Computed values

formula  symmetry  functional  result  lab value
scheelite-type YVO4  I41/a  r2SCAN  electronic dielectric constant 4.59; ionic contribution to the dielectric constant 11.0; index of refraction (n) 2.14; linear birefringence 0.094; reflectivity below the band gap 0.132; electronic part of the polarisability (α_el) 9.21 Å³ per formula unit  YVO4 (I41/amd): size of the birefringence 0.2225 (single crystal, at 633 nm, 298 K); YVO4 (zircon type, I41/amd): refractive index 1.98 (at 589 nm, synthetic)
SrNi3(CO3)4  R32, No. 155  HSE06  electronic dielectric constant 3.08; index of refraction (n) 1.76; linear birefringence 0.202; reflectivity below the band gap 0.075; electronic part of the polarisability (α_el) 20.1 Å³ per formula unit  -
CaAu2GeS4  I222  HSE06  electronic dielectric constant 5.82; index of refraction (n) 2.41; linear birefringence 0.229; reflectivity below the band gap 0.171; electronic part of the polarisability (α_el) 27.1 Å³ per formula unit  -
Ho2O2S  P-3m1, No. 164  r2SCAN  electronic dielectric constant 4.75; ionic contribution to the dielectric constant 8.15; index of refraction (n) 2.18; linear birefringence 0.010; reflectivity below the band gap 0.138; electronic part of the polarisability (α_el) 10.7 Å³ per formula unit  -
Ba2EuTaO6  R-3, No. 148  r2SCAN and HSE06  electronic dielectric constant 4.15; ionic contribution to the dielectric constant 32.8; index of refraction (n) 2.04; linear birefringence 0.016; reflectivity below the band gap 0.117; electronic part of the polarisability (α_el) 18.9 Å³ per formula unit  -
Cu3TeS3F  R3m, No. 160  HSE06  electronic dielectric constant 7.13; index of refraction (n) 2.67; linear birefringence 0.460; reflectivity below the band gap 0.207; electronic part of the polarisability (α_el) 23.7 Å³ per formula unit  -
InSbSe  Cm, No. 8  HSE06  electronic dielectric constant 7.50; index of refraction (n) 2.74; linear birefringence 0.380; reflectivity below the band gap 0.216; electronic part of the polarisability (α_el) 16.4 Å³ per formula unit  -
wurtzite-stannite Cu2ZnGeS4  Pmn21, No. 31  r2SCAN  electronic dielectric constant 7.71; ionic contribution to the dielectric constant 2.09; index of refraction (n) 2.78; linear birefringence 0.150; reflectivity below the band gap 0.221; electronic part of the polarisability (α_el) 24.5 Å³ per formula unit  Cu2ZnGeS4 (phase not stated): electronic permittivity 6.3 (Sellmeier extrapolation to infinite wavelength, spectroscopic ellipsometry), refractive index 2.65 (at 886 nm, at photon energy 1.4 eV)
BaYbSi4N7  P63mc  r2SCAN and HSE06  electronic dielectric constant 4.73; index of refraction (n) 2.18; linear birefringence 0.001; reflectivity below the band gap 0.137; electronic part of the polarisability (α_el) 20.4 Å³ per formula unit  -
BaB2S4  R-3c  HSE06  electronic dielectric constant 4.04; index of refraction (n) 2.01; linear birefringence 0.386; reflectivity below the band gap 0.113; electronic part of the polarisability (α_el) 20.2 Å³ per formula unit  -
InGaF4  C2/c, No. 15  r2SCAN  electronic dielectric constant 3.43; index of refraction (n) 1.85; linear birefringence 0.228; reflectivity below the band gap 0.089; electronic part of the polarisability (α_el) 9.12 Å³ per formula unit; highest infrared-active longitudinal optical mode frequency 597 cm⁻¹  -
Cs4IrO4  C2/m, No. 12  HSE06  electronic dielectric constant 3.54; index of refraction (n) 1.88; linear birefringence 0.219; reflectivity below the band gap 0.094; electronic part of the polarisability (α_el) 24.5 Å³ per formula unit  -
Ca2ZrSi4O12  P21/m, No. 11  HSE06  electronic dielectric constant 2.70; index of refraction (n) 1.64; linear birefringence 0.008; reflectivity below the band gap 0.059; electronic part of the polarisability (α_el) 22.1 Å³ per formula unit  Ca2ZrSi4O12 (phase not stated): refractive index 1.658 (at 589 nm, greatest principal value)
BaSn(AsO4)2  P-3  r2SCAN  electronic dielectric constant 3.15; ionic contribution to the dielectric constant 8.34; index of refraction (n) 1.77; linear birefringence 0.005; reflectivity below the band gap 0.078; electronic part of the polarisability (α_el) 17.6 Å³ per formula unit  -
BaMoO4  I41/amd, No. 141  r2SCAN  electronic dielectric constant 2.99; ionic contribution to the dielectric constant 4.15; index of refraction (n) 1.73; linear birefringence 0.114; reflectivity below the band gap 0.071; electronic part of the polarisability (α_el) 10.9 Å³ per formula unit  -
vacancy-ordered double perovskite Cs2PtBr6  Fm-3m, No. 225  r2SCAN and r2SCAN+rVV10  electronic dielectric constant 3.84; ionic contribution to the dielectric constant 1.78; index of refraction (n) 1.96; linear birefringence 0.000; reflectivity below the band gap 0.105; electronic part of the polarisability (α_el) 34.4 Å³ per formula unit  refractive index 1.972 (powder, at 589 nm, grain immersion in white light)